{"compound": "Ge5Sb2Se8", "space_group": "Cm", "method": "r2SCAN+rVV10", "net moment [μB/atom]": 0.0}
{"compound": "cubic Y3TiN4", "space_group": "Pm-3m", "method": "DFT (PBEsol)", "energy of formation [eV/atom]": -1.7}
{"compound": "orthorhombic NaLi3N4", "space_group": "Pmmm", "method": "r2SCAN meta-GGA", "density [g/cm³]": 1.92, "cohesive energy [eV/atom]": 3.40, "states at Fermi level [per eV per atom]": 0.20}
{"compound": "rhombohedral Al3B4N", "space_group": "R3m", "method": "r2SCAN meta-GGA", "density [g/cm³]": 3.14, "energy above competing phases [meV/atom]": 168, "cohesive energy [eV/atom]": 5.33, "states at Fermi level [per eV per atom]": 0.12}
{"compound": "orthorhombic silver aluminium oxide", "method": "r2SCAN meta-GGA", "net moment [μB/atom]": 0.0}
{"compound": "NaMgH3", "space_group": "R-3c", "method": "r2SCAN meta-GGA", "energy of formation [eV/atom]": -0.3, "observed": "NaMgH3 (Pnma): formation enthalpy -0.301 eV per atom (from hydrogen's equilibrium pressures)"}
{"compound": "hexagonal Gd3AgSnTe7", "space_group": "P63", "method": "PBE+U", "largest spin moment on one atom [μB]": 6.900}
{"compound": "rhombohedral CsLiSn2", "space_group": "R-3m", "method": "r2SCAN meta-GGA", "density [g/cm³]": 4.42, "energy above competing phases [meV/atom]": 50, "cohesive energy [eV/atom]": 2.53, "states at Fermi level [per eV per atom]": 0.03}